Simulation summary

Compound; Space group; Case; Theory; Remark; Result; experiment
monoclinic CuNiF4; P2_1/c; at 600 K; r2SCAN+U; -; "κL 3.2 W/(m·K); phonon thermal conductivity of the isotopically pure crystal 3.2 W/(m·K); κ_lat (grain size 100 nm) 2.9 W/(m·K); lattice thermal diffusivity 0.90 mm²/s; isochoric heat capacity Cv 3.54 MJ/(m³ K); heat-capacity-weighted anharmonic phonon linewidth as a percentage of frequency 5.7"; -
Ba4AsSBr2; P2/m; -; r2SCAN+rVV10; -; "calculated density 4.75 g/cm3; decomposition energy ΔEd (compound minus competing phases) 0 meV/atom; atomization energy per atom 4.29 eV per atom; electronic DOS g(EF) 0.30 per eV per atom"; -
orthorhombic Sr2Nb2O7(010)/cubic Ge(110); -; -; r2SCAN+rVV10; -; "interface separation energy 0.77 J m⁻²; shortest distance across the interface 1.99 Å; interface dipole -1.04 eV"; -
triple perovskite NaBa3Ir2O9; P6_3/mmc; -; r2SCAN+SOC; may be wrong, to judge by measurements; "magnetocrystalline anisotropy energy per unit volume -48.3 MJ/m³; magnetocrystalline anisotropy energy -33 meV per magnetic atom"; -
orthorhombic La3MoO7; P2_12_12_1; at 300 K; r2SCAN+U; -; "κ_lat (a axis) 1.6 W/(m·K); lattice contribution to the b-axis thermal conductivity 2.4 W/(m·K); lattice thermal conductivity κl in the c direction 1.8 W/(m·K)"; -
orthorhombic Zn2TaN3; Cmc2_1; -; DFT-r2SCAN; -; "average vibrational frequency of the zinc atoms 171 cm-1; average vibrational frequency of the tantalum atoms 181 cm-1; average vibrational frequency of the nitrogen atoms 546 cm-1"; -
hexagonal BaGa(BO3)F2; P6_3/m; N-on-O substitution (NO); r2SCAN with HSE06 band edges; further charges may be stable; "unpaired electron number in the q = +3 state 0.00; unpaired electron number in the q = +2 state 1; unpaired electron number in the q = 0 state 1; unpaired electron number in the q = -1 state 0.00"; -
trigonal SrIr2O6; P-31m; -; DFT-r2SCAN; -; "ab-plane hole mass 2.8 m_e; m*h,∥c 9.8 m_e"; -
tetragonal Be2GeSiAs4; I-4; at 300 K; DFT-r2SCAN; -; "κ_lat (a axis) 59 W/(m·K); lattice contribution to the b-axis thermal conductivity 59 W/(m·K); lattice thermal conductivity κl in the c direction 56 W/(m·K)"; -
tetragonal BaPt4B4; I4/m; -; DFT-r2SCAN; -; formation enthalpy -0.46 eV per atom; -
FeSi-type cobalt monosilicide; -; -; GFN1-xTB (tight binding); -; lowest q = 0 optical phonon frequency ν_opt (minus sign if imaginary) 167.2 cm-1; -
cubic Y3Al5O12(110)/tetragonal AlInAs2(112) [zincblende (110)]; -; -; r2SCAN+rVV10; -; shortest distance across the interface 1.77 Å; -
YScO3; Pnma; (001) surface; DFT-r2SCAN; -; surface formation energy 1.50 J m⁻²; -
cubic SrTiIrGa; F-43m; -; SCAN; -; harmonic average of the effective mass of holes over crystal directions 0.480 m_e; -
tetragonal La2PdCu3Al4; P-4m2; -; DFT-r2SCAN; -; "occupation n_5d per La atom 2.2; DOS-weighted average of E − EF over occupied La 5d states -2.16 eV; occupation n_4f per La atom 0.1; DOS-weighted average of E − EF over occupied La 4f states -1.73 eV; occupation n_4d per Pd atom 9.3; DOS-weighted average of E − EF over occupied Pd 4d states -3.61 eV"; -
ThSi2-type BaGe2; I41/amd; -; r2SCANh; -; "a-axis lattice constant 4.812 Å; lattice parameter c 14.625 Å"; a = 4.769, c = 14.737 Å
orthorhombic sulfate of potash; Pnma; -; DFT-r2SCAN; -; "S–O nearest-neighbor distance 1.48 Å; K–O nearest-neighbor distance 2.71 Å"; -
LiMgVF6; P42nm; -; r2SCAN+SOC; -; "vanadium orbital moment m_orb for S ∥ c -0.039 Bohr magnetons; V orbital moment for magnetization along the a axis -0.032 Bohr magnetons"; -
tetragonal Fr3Ca2Cl7; I4/mmm; -; r2SCAN+rVV10; -; formation enthalpy -2.60 eV per atom; -
Au2PdCu3; P4/mmm; -; PET-OMat-S (machine-learned potential); -; mean atomic volume 14.4 Å^3/atom; -
Co2Ni5Pt; Pbam; -; DFT-HSE06; -; calculated bandgap 0.00 eV; -
tetragonal KAg2PS4; I-42m; -; DFT-PBE; -; "a-axis lattice constant 6.617 Å; lattice parameter c 8.556 Å"; a = 6.647, c = 8.169 Å (diffraction)
monoclinic Ca6Sb2AsP; P2_1/c; O-on-Sb substitution (OSb); r2SCAN+rVV10 with HSE06 band edges; -; "unpaired electron number in the q = +1 state 0.00; unpaired electron number in the q = 0 state 1; unpaired electron number in the q = -1 state 0.00"; -
P4/nmm AgLaOS(001) on P21/c Ca3WO6(001); -; -; r2SCAN+rVV10; -; "interface separation energy 1.46 J m⁻²; shortest distance across the interface 2.11 Å; interface dipole 0.753 eV"; -